At the r²SCAN level, monoclinic Ni$_6$Al$_3$Si [P2$_1$/m, #11] shows a volume of 11 Å³/atom.

At the r²SCAN+rVV10 level, monoclinic BaAsSe$_2$ [C2, #5] shows a calculated band gap of 1.4 eV.

At the r²SCAN + SOC level, electrons in Ba2YInTe5 [Cmc21] (remark: The undoped crystal's own electrons and holes change the coefficient by 10 μV/K or more up to 10¹⁸ per cm³ at 900 K, and the second set's often at heavier doping and lower temperature too. Those values hang on the gap, and on giving electrons and holes the same relaxation time. r2SCAN usually makes a gap too narrow. HSE06 gives these bands a gap of 1.14 eV) shows a Seebeck coefficient at 300 K (doping 1e+18 per cm³) of -359 μV/K, a Seebeck coefficient at 300 K (doping 1e+19 per cm³) of -180 μV/K and a Seebeck coefficient at 300 K (doping 1e+20 per cm³) of -65 μV/K.

At the r²SCAN level, scheelite-type LuVO4 [I41/a] shows a formation energy of -3.2 eV/atom.

According to r²SCAN, K4GeO4 [P-1] (at 300 K) has a frequency below which heat is carried in 100 nm grains (50%) of 49 cm-1 and a frequency below which heat is carried in 100 nm grains (90%) of 183 cm-1.

According to r²SCAN+rVV10, Ir(SO4)2 [C2/m] has a hole mass (at 10° from c) of 1.4 m_e, a hole mass (at 10° from the normal to the bc plane) of 4.2 m_e and a hole mass (along b) of 9.5 m_e.

At the r²SCAN level, Cs2NaAu3(CN)6 [P63/mmc] shows a field gradient Vzz (Cs) of 2.52 ×10²¹ V/m², a field gradient's asymmetry (Cs) of 0.00, a quadrupole coupling size (Cs) of 0.209 MHz, a highest NQR line (Cs) of 0.045 MHz, a field gradient Vzz (Na) of 0.123 ×10²¹ V/m² and a field gradient's asymmetry (Na) of 0.00.

At the r²SCAN level, orthorhombic Sr$_5$Ga$_2$N$_4$ [Cmce, #64] shows a mean on site force constant (Sr) of 95 N/m, a mean on site force constant (Ga) of 143 N/m and a mean on site force constant (N) of 121 N/m.

At the BEEF-vdW level, tetragonal MgSc$_2$Ni [P4/mmm, #123] shows a calculated band gap of 0.0 eV.

At the r²SCAN level, tetragonal Ti$_3$VCo$_2$ [P4/mmm, #123] shows a states at the Fermi level of 0.90 per eV per atom.

According to r²SCAN+rVV10, rhombohedral K$_2$TlAsBr$_6$ [R3, #146] has an energy above hull of 46 meV/atom, a cohesive energy of 2.75 eV/atom, a density of 3.98 g/cm³ and a formation energy with spin-orbit coupling of -1.121 eV/atom.

At the r²SCAN level, tetragonal Ba$_2$Au$_3$GaSn$_4$ [P-4m2, #115] shows an interband ε2 (3 eV) of 12 and an interband ε2 (5 eV) of 6.0.

At the r²SCAN level, monoclinic KInP$_2$S$_7$ [C2, #5] shows a lattice constant a of 8.807 Å, a lattice constant b of 10.09 Å, a lattice constant c of 6.460 Å, a density of 2.584 g/cm³, a mean distance to the nearest neighbour of 2.208 Å and a β of the conventional cell of 99.49 °. Experiment gives KInP2S7 (C2) a = 8.751, b = 9.969 Å (X-ray diffraction, on the paper's own axes). Experiment gives KInP2S7 (phase not stated) a density of 2.686 g/cm³ (single crystal, calculated from X-ray cell).

According to PBEsol, Sc3ZnN [Pm-3m] has a volume of 16 Å³/atom.

At the PET-OMat-S (machine-learned potential) level, monoclinic ReCr$_5$ [P2/m, #10] shows a volume of 12 Å³/atom.

At the r²SCAN+SOC level, the (100) surface of Y2PdGe [P21/m] (10.8 Å film) (remark: doubtful: it includes the strain energy of another functional's geometry) shows a surface energy of 1.0 J/m2.

At the r²SCAN with HSE06 band edges level, the point defect P$_{Si}$ in triclinic Rb$_2$Li$_2$SiO$_4$ [P-1, #2] (optimal growth conditions for forming the defect) (remark: further charges may be stable) shows a formation energy with Fermi level at valence band top (charge +1) of -3.08 eV and a formation energy with Fermi level at valence band top (charge -1) of 7.28 eV.

According to r²SCAN+rVV10 shifted to the HSE06 gap, monoclinic YInGeS$_4$ [P2$_1$, #4] has a refractive index at long wavelengths of 2.57, an electronic permittivity of 6.63, a refractive index at 589 nm of 2.80, a birefringence at long wavelengths of 0.138, a birefringence at 589 nm of 0.233 and an onset of direct absorption at 1 per μm of 2.49 eV.

At the r²SCAN with HSE06 band edges level, interstitial H in TiFeIrAl [F-43m] (in the growth that favours it most) shows a formation energy with Fermi level in mid gap of 1.80 eV.

According to r²SCAN, SnS2 [Fd-3m] has a mean on site force constant (Sn) of 176 N/m and a mean on site force constant (S) of 122 N/m.

According to r²SCAN+rVV10, monoclinic TiTeF$_8$ [P2$_1$/c, #14] has a calculated band gap of 4.3 eV.

According to r²SCAN+rVV10, rhombohedral NaLi$_2$NpBr$_6$ [R3, #146] has a formation energy of -1.8 eV/atom.

At the r²SCAN level, orthorhombic Ti$_2$TaMn$_2$ [Cmcm, #63] shows a magnetic moment of 0.1 μB/atom.

According to HSE06, WVRh6 [P-6m2] (remark: doubtful: it includes the strain energy of another functional's geometry) has a formation energy of -0.4 eV/atom.